Simulation summary

Task: estimate the r2SCAN with spin–orbit coupling result for electron transport in In2Te2S (space group C2/m).
Answer: Seebeck coefficient S at T = 300 K and doping concentration 1e+18 cm⁻³ -446 μV K⁻¹, Seebeck coefficient S at T = 300 K and doping concentration 1e+19 cm⁻³ -254 μV K⁻¹, Seebeck coefficient S at T = 300 K and doping concentration 1e+20 cm⁻³ -108 μV K⁻¹ and Seebeck coefficient S at T = 300 K and doping concentration 1e+21 cm⁻³ -42 μV K⁻¹

Task: estimate the r2SCAN result for HfNb11 (space group Cmmm).
Answer: cell volume per atom 18 A^3/atom

Task: estimate the r2SCAN result for K2BeO2 (space group P21/c).
Answer: ΔHf -2.0 eV atom⁻¹

Q: What does mBEEF give for Li4ZnN2(11-20) surface (space group R-3m) (3.6 Å film)?
A: The surface electron affinity is 2.2 eV.

Q: What does r2SCAN+rVV10 give for Y6CTe2 (space group P21/c)?
A: The EFG tensor eigenvalue Vzz for C is -0.69 ×10²¹ V/m², the asymmetry parameter of the electric field gradient at C is 0.76, the EFG tensor eigenvalue Vzz for Te is -6.73 ×10²¹ V/m² and the asymmetry parameter of the electric field gradient at Te is 0.02.

Q: What does r2SCAN give for In8Sn2O15 (space group C2/c)?
A: The ΔHf is -1.7 eV atom⁻¹.

Q: What does r2SCAN give for NbV2C (space group Cmcm)?
A: The cell volume per atom is 12 A^3/atom.

Q: What does r2SCAN+rVV10 give for NaTl3U2Te6 (space group C2/m)?
A: The saturation magnetisation μ_0M_s is 0.11 T and the spin polarization at the Fermi level is 99 %.

Task: estimate the r2SCAN result for a two-dimensional structure of ordered CuBr0.5I0.5 (remark: doubtful).
Answer: ionisation energy 5.2 eV

Q: What does r2SCAN give for In2GaTe3(100) surface (space group I4/mmm) (4.3 Å film)?
A: The electronic density of states near the Fermi level (within about 0.2 eV) is 0.390 states/eV per atom.

Task: estimate the HSE06 result for a Zn-on-Cu substitution complexed with a Mg-on-Cu substitution in cuprite Cu2O (remark: the host may rearrange around Mg_Cu–Zn_Cu(0)).
Answer: binding energy Eb for Mg_Cu⁰ + Zn_Cu⁰ -> (Mg_Cu-Zn_Cu)⁰ (energy cost of separating the pair) 1.31 eV

Q: What does r2SCAN give for CaTiC (space group P-3)?
A: The ΔHf is -0.5 eV atom⁻¹.

Task: estimate the r2SCAN+rVV10 result for SiTe2 (space group P21/c).
Answer: me* (4° from a*) 0.33 m_0, me* at 4° from c 0.54 m_0 and electron effective mass along the b axis 0.69 m_0

Task: estimate the optB88-vdW result for YScZnAg (space group F-43m).
Answer: electronic density of states near the Fermi level (within about 0.2 eV) 0.986 states/eV per atom and mean Fermi velocity ⟨vF⟩ 3.147 10⁵ m/s

Q: What does DD-RSH-CAM give for SbSe2 (space group C2/m) (-1% biaxial strain in the (001) plane)?
A: The computed VBM–CBM gap is 1.1 eV.

Q: What does r2SCAN+rVV10 and r2SCAN give for NaBaP (space group P-62m)?
A: The electron Fröhlich parameter αe is 1.09, the polaronic binding energy of a conduction electron is 34 meV, the electron-polaron mass m_pol is 0.49 m_0, the dimensionless Fröhlich hole–phonon coupling constant is 1.14, the Eb (hole polaron) is 36 meV and the m_pol (holes) is 0.50 m_0.

Task: estimate the GW (G0W0@r2SCAN) result for tetragonal ZnF2.
Answer: computed min. direct gap 7.99 eV, quasiparticle residue at the top of the valence band 0.81, renormalisation factor Z at the conduction-band minimum 0.88, bandgap calculated with spin–orbit coupling (SOC) 7.98 eV and computed direct gap Eg,dir with spin-orbit coupling included 7.98 eV
Measurements on ZnF2 (P42/mnm) find a band gap of 7.0 eV.

Task: estimate the PBEsol+DMFT result for TiMnO4 (space group P21/c).
Answer: maximum PM-phase persistent d-shell moment 2.931 μB and largest instantaneous d-shell magnetic moment 3.137 μB

Q: What does HSE06 give for CaHfSi2O7 (space group C2)?
A: The computed VBM–CBM gap is 7.0 eV.

Q: What does r2SCAN give for Sr2NaO2I (space group R-3m)?
A: The cell volume per atom is 26 A^3/atom.

Q: What does r2SCAN give for ε-VO(PO4) (space group Cc)?
A: The NLO coefficient d_powder is 12.1 pm/V, the maximum second-order NLO coefficient d for co-polarized fundamental and SH waves is 20.6 pm/V and the Miller's rule coefficient Δ is 0.354 pm/V.

Task: estimate the MS2 result for siderite (FeCO3).
Answer: unit cell dimension a 4.515 Å and length of lattice vector c 14.126 Å
In the lab, it shows a = 4.692, c = 15.38 Å (diffraction).

Q: What does r2SCAN+rVV10 with HSE06 band edges give for P-3m1 CaMg2N2(0001) on Fm-3m CsH(100)?
A: The valence-band edge of CaMg2N2 above that of CsH is 1.45 eV and the conduction-band edge of CaMg2N2 above that of CsH is 1.54 eV.

Task: estimate the r2SCAN+rVV10 result for Cs2CrU2S6 (space group C2/m).
Answer: magnetic moment on the chromium atom 3.35 μB and magnetic moment on the uranium atom 2.00 μB